crystal & space group & method & volume [Å³/atom] & measured \\
\hline
larsenite (O$_{4}$PbSiZn) & - & r²SCAN & 14.1 & volume 14.13 Å³/atom (diffraction) \\
CdS$_{4}$SeZn$_{4}$ & R3m & rev-vdW-DF2+U & 21.1 & - \\